Calculated properties

* GaP: DFT (PBEsol) Voigt–Reuss–Hill shear modulus 53.54 GPa, Hill-averaged Young's modulus 132.8 GPa, elastic stiffness coefficient c11 135.4 GPa, elastic stiffness coefficient c12 60.42 GPa, elastic stiffness coefficient c44 67.95 GPa [experiment: shear modulus 56.5 GPa, Young's modulus 142 GPa, C11 142 GPa (293 K), C12 62.03 GPa, C44 70.47 GPa (single crystal, 300 K)]
* Ni2Ga3 [P-3m1]: DFT (PBEsol) room-temperature resistivity 7 μΩ·cm
* CoRh2Sb [I4/mmm, tetragonal]: DFT (PBE) density ρ 10.84 g cm⁻³, energy above the lowest-energy combination of other phases 73 meV/atom, atomisation energy per atom 4.96 eV per atom, DOS at the Fermi level 0.40 per eV per atom
* CoCs4O2Te [Immm, orthorhombic]: r²SCAN+rVV10 density ρ 3.32 g cm⁻³, energy above the lowest-energy combination of other phases 177 meV/atom, atomisation energy per atom 3.20 eV per atom
* SbTe2Th [Cmcm, orthorhombic], wavelength: 800, thickness: 10: DFT (PBEsol) smallest principal plasma frequency ħω_p 0.58 eV, reflectivity R(λ = 800 nm) 50 %, localised surface plasmon Q factor (−ε_1/ε_2) for 800 nm light 0.00, CIELAB lightness 74, a* (CIE 1976 L*a*b*) 0.00, colour coordinate b* 4
* calcium ferrite-type NaO4V2: r²SCANh calculated smallest valence-to-conduction band separation at the same k-point 1.34 eV, density ρ 4.47 g cm⁻³
* MgZnO2 [I41/amd]: DFT (PBE) formation energy -2.0 eV per atom
* NY [P6_3/mmc, hexagonal], started as P63/mmc: DFT (PBE) volume per atom 17 Å³/atom [experiment: NY (Fm-3m): volume 14.65 Å³/atom (diffraction)]